DFT results

[an estimate of Ce³⁺'s light (PBEsol ΔSCF and a learned potential's force constants)] SrAl2S4 (Cccm): estimated Stokes shift for trivalent cerium = 0.17 eV, estimated spectral width of each of the two luminescence bands of trivalent cerium at 300 K = 161 meV
[an estimate of Ce³⁺'s light (PBEsol ΔSCF and a learned potential's force constants)] Al₂SrSe₄ (Cccm): estimated Stokes shift for trivalent cerium = 0.16 eV, estimated spectral width of each of the two luminescence bands of trivalent cerium at 300 K = 155 meV